We ran r2SCANh on KNbO3 (Pm-3m) and found that its G (polycrystalline average) is 130 GPa, its Young's modulus (isotropic average) is 322 GPa, its aggregate Poisson's ratio is 0.236, its C11 is 441 GPa, its C12 is 84.7 GPa and its C13 is 84.7 GPa. Experimentally, it has a C11 of 255 GPa (cubic, high-temperature cubic phase) and a C12 of 80 GPa (cubic, high-temperature cubic phase).
We ran LDA on BaFeSi4O10 (P4/ncc) and found that its G (polycrystalline average) is 27.0 GPa, its Young's modulus (isotropic average) is 73.9 GPa, its aggregate Poisson's ratio is 0.369, its C11 is 156 GPa, its C12 is 104 GPa and its C13 is 69.3 GPa.
When zirconium tin carbide MAX phase is calculated with r2SCAN+D3, the G (polycrystalline average) is 89.9 GPa, the Young's modulus (isotropic average) is 223 GPa, the aggregate Poisson's ratio is 0.238, the C11 is 247 GPa, the C12 is 69.4 GPa and the C13 is 97.0 GPa. In experiments on Zr2SnC (P63/mmc), the Young's modulus is 178 GPa (211 MAX phase).
We ran rev-vdW-DF2 on monticellite (calcium magnesium orthosilicate) and found that its G (polycrystalline average) is 56.3 GPa, its Young's modulus (isotropic average) is 143 GPa, its aggregate Poisson's ratio is 0.273, its C11 is 149 GPa, its C12 is 75.6 GPa and its C13 is 58.9 GPa. As measured, it has a shear modulus of 55.2 GPa (monticellite (olivine), single crystal, 298 K, isotropic average).
We ran r2SCANh on chalcopyrite copper gallium sulfide and found that its G (polycrystalline average) is 39.5 GPa, its Young's modulus (isotropic average) is 103 GPa, its aggregate Poisson's ratio is 0.300, its C11 is 117 GPa, its C12 is 68.1 GPa and its C13 is 70.4 GPa.
We ran rev-vdW-DF2 on strontianite (strontium carbonate) (Pnma, orthorhombic) and found that its G (polycrystalline average) is 31.8 GPa, its Young's modulus (isotropic average) is 81.6 GPa, its aggregate Poisson's ratio is 0.284, its C11 is 74.2 GPa, its C12 is 33.2 GPa and its C13 is 43.6 GPa. Experimentally, it has a shear modulus of 32 GPa (strontianite (aragonite type), single crystal, 298 K, aggregate from single-crystal stiffnesses, Brillouin spectroscopy).
When calcium stannate (Pnma, orthorhombic) is calculated with revPBE, the G (polycrystalline average) is 74.8 GPa, the Young's modulus (isotropic average) is 189 GPa, the aggregate Poisson's ratio is 0.265, the C11 is 251 GPa, the C12 is 81.0 GPa and the C13 is 91.9 GPa. Experimentally, CaSnO3 (Pnma) has a shear modulus of 89.3 GPa (powder, ultrasonic interferometry).
When CuSiO3·H2O dioptase is calculated with HSE06+D3, the G (polycrystalline average) is 45.5 GPa, the Young's modulus (isotropic average) is 119 GPa, the aggregate Poisson's ratio is 0.304, the C11 is 164 GPa, the C12 is 75.4 GPa and the C13 is 62.0 GPa.